When Te on Sb's site in ScSb3Te6 [R-3m] is calculated with HSE, the (+/-) thermodynamic transition level above the valence band edge is 0.57 eV and the (+/-) thermodynamic transition level below the conduction band edge is 0.45 eV.

We ran r²SCAN+rVV10 on CuHg3Br7 [R-3] and found that its B_0 is 26 GPa.

We ran r²SCAN+rVV10 on Ce2SBr2 [R-3m, no. 166] and found that its Ce 5d PDOS per atom integrated over occupied states is 2.0, its Ce 4f PDOS per atom integrated over occupied states is 1.2, its Ce 4f-band center vs. E_F (occupied states) is -0.67 eV, its S 3p PDOS per atom integrated over occupied states is 4.4, its S 3p-band center vs. E_F (occupied states) is -4.94 eV and its Br 4p PDOS per atom integrated over occupied states is 5.3.

We ran r²SCAN+rVV10 on BaIn2Te4 [I422, no. 97] and found that its shear modulus G is 15.6 GPa, its Young modulus is 38.7 GPa, its ν is 0.24, its mass density is 5.57 g/cm3, its bulk modulus of elasticity is 24.6 GPa and its universal anisotropy is 0.25.

We ran r²SCAN on TmMnGe [P-62m, no. 189] and found that its B_0 is 86 GPa.

When MgSiO3 [Ibam] is calculated with GGA-PBEsol, the atomic volume is 14 Å³/atom. Experiment gives MgSiO3 (Pbca) a volume of 10.41 Å³/atom (diffraction).

When the (10-10) face of hexagonal tungsten disilicide [P6222, no. 180] (a half-occupied layer of Si termination above Si) is calculated with r²SCAN, the WF is 4.6 eV. Experimentally, WSi2 (I4/mmm) has a work function of 4.7 eV (approximate mid-value of reported values).

When Fe3CoNi12 [P4/mmm, no. 123] is calculated with HISS, the atomic volume is 11 Å³/atom.

When CoPt3 [Pm-3m, no. 221] is calculated with r²SCAN+rVV10, the B_0 is 255 GPa.

When the MoIr/N-terminated diamond(111) metal-semiconductor junction is calculated with r²SCAN with HSE06 band edges (remark: this method failed its lab check), the electron injection barrier is 1.79 eV and the hole injection barrier is 3.51 eV.

We ran MS-B86bl on Y3GaAlN5 [I4mm, no. 107] and found that its ΔH_f is -1.0 eV per atom.

When MgSe2 [Pnnm, no. 58] is calculated with r²SCAN, the mass density is 4.343 g/cm3, the average distance from each atom to its closest neighbor is 2.488 Å, the lattice parameter a is 5.250 Å, the b is 6.490 Å, the lattice parameter c is 4.089 Å and the mean Se-site bond distance (CN = 4) is 2.639 Å.

We ran r²SCAN on strontium zinc oxysulfide [Pbca, no. 61] and found that its density-of-states mass of conduction electrons is 0.30 m₀, its N_c at 300 K is 4.1e+18 cm⁻³, its gap to the next-higher conduction band is 0.82 eV, its hole mass is 0.95 m₀, its m_h* (DOS) is 1.2 m₀ and its valence band effective density of states N_v at 300 K is 3.5e+19 cm⁻³.

When C13H9BrF3N [P21/m] is calculated with r²SCAN+rVV10, the d_NN(C–H) is 1.08 Å, the d_NN(C–N) is 1.31 Å, the d_NN(C–F) is 1.34 Å, the closest C–C contact distance is 1.37 Å and the d_NN(C–Br) is 1.89 Å.

We ran r²SCAN on Sr2CuH6 [I4/mmm] and found that its imaginary dielectric function ε_2 (interband only) at 0.5 eV is 7.2, its imaginary dielectric function ε_2 (interband only) at 0.75 eV is 3.3, its imaginary dielectric function ε_2 (interband only) at 1 eV is 3.5, its imaginary dielectric function ε_2 (interband only) at 1.25 eV is 1.4, its imaginary dielectric function ε_2 (interband only) at 1.5 eV is 0.55 and its imaginary dielectric function ε_2 (interband only) at 2 eV is 0.37.

When ScZr2 [Cmcm, no. 63] is calculated with r²SCAN, the B_0 is 82 GPa.

We ran r²SCAN on Ca8Rh3Pd2 [Cmmm, no. 65] and found that its real part ε_1 of the complex permittivity for 633 nm light is -6.3 and its dielectric loss factor ε″ at 633 nm wavelength is 13.

We ran r²SCAN on SrYSe2F [P4/nmm, no. 129] and found that its atomic volume is 24 Å³/atom.

When Mn2(SO4)(OH)2 [C2/c, no. 15] is calculated with r²SCAN+U shifted to the HSE06 gap, the long-wavelength index of refraction is 1.68, the ion-clamped dielectric constant is 2.81, the n(589 nm) is 1.69, the birefringence Δn at long wavelengths is 0.021, the refractive-index anisotropy at 589 nm is 0.021 and the Abbe number V_d is 59.

We ran r²SCAN on Na4BaTi2Si10B2O30 [P-1, no. 2] and found that its clamped-ion permittivity ε_∞ computed with the r2SCAN functional is 2.77.

We ran r²SCAN on Zr2MnZn6 [P-3m1, no. 164] and found that its Bader volume averaged over Zr sites is 16.1 Å^3, its Bader volume averaged over Mn sites is 14.3 Å^3 and its Bader volume averaged over Zn sites is 16.3 Å^3.

When SrIrCu2 [R3m, no. 160] is calculated with r²SCAN, the average partial charge on strontium by Bader partitioning is 1.39 e, the average partial charge on iridium by Bader partitioning is -1.14 e and the average partial charge on copper by Bader partitioning is -0.12 e.

When V_Be in Hg4BeSe5 [I-4, no. 82] (in the growth that favours it most) is calculated with r²SCAN+rVV10 with HSE06 band edges (remark: further charges may be stable), the formation energy for E_F in the middle of the band gap is 1.10 eV.

When ZrP2S6 [P42/m, no. 84] is calculated with r²SCAN, the high-frequency edge of the phonon DOS is 633 1/cm, the first moment of the normalized phonon density of states is 273 1/cm, the Debye temperature θ_D from the average phonon frequency is 524 K, the largest gap in the phonon spectrum is 75 1/cm, the zero-point vibrational energy is 50.8 meV atom⁻¹ and the specific heat c_v at 298 K is 0.546 J/g·K.

We ran GGA-PBEsol on Cs2KRbCa4Sb4 [I4mm, no. 107] (-1% uniaxial strain along [100]) and found that its static k value is 12.

We ran r²SCAN on ZrRhGa [Pnma, no. 62] and found that its Zr 4d PDOS at E_F (states/eV/Zr atom) is 0.68, its Rh 4d PDOS at E_F (states/eV/Rh atom) is 0.32, its Ga 4s PDOS at E_F (states/eV/Ga atom) is 0.027 and its Ga 4p PDOS at E_F (states/eV/Ga atom) is 0.27.

When Hg2Mg4SeTe5 [P3m1, no. 156] is calculated with MACE-MPA-0 (machine-learned potential) (remark: without LO-TO splitting), the highest Γ-point phonon frequency is 285 1/cm.

When B3 zinc oxide is calculated with r²SCAN, the computed band-gap energy is 1.1 eV. In the lab, it shows a band gap of 3.27 eV (zinc blende).

When FrCdAuS2 [Cmme, no. 67] is calculated with r²SCAN + SOC, the spin splitting ΔE_VB is 0.00 meV, the spin-splitting parameter α of the valence band is 0.00 eV Å, the SOC-induced conduction-band spin splitting is 0.00 meV and the conduction band spin splitting parameter α_c is 0.00 eV Å.

We ran r²SCAN+U+rVV10 shifted to the HSE06 gap on PbMn2I6 [C2/m, no. 12] and found that its photon energy hν at the 1 per micron onset of direct absorption is 3.75 eV, its computed energy difference ΔE (absorption onset minus band gap) is 0.44 eV, its photon energy hν at the 10 per micron onset of direct absorption is 3.88 eV, its absorption coefficient at 589 nm from direct transitions is 0.00 per μm and its theoretical maximum power conversion efficiency of a 0.5 μm thick solar cell from direct absorption is 0.5 %.

We ran r²SCAN on La12SnGe4S28 [P1, no. 1] and found that its main component V_zz of the EFG tensor at Sn is 1.71 ×10²¹ V/m² and its EFG asymmetry parameter η at the Sn site is 0.31.

When YMgGa4 [Immm, no. 71] is calculated with r²SCAN, the Bader volume averaged over Y sites is 16.6 Å^3, the Bader volume averaged over Mg sites is 6.8 Å^3 and the Bader volume averaged over Ga sites is 22.8 Å^3.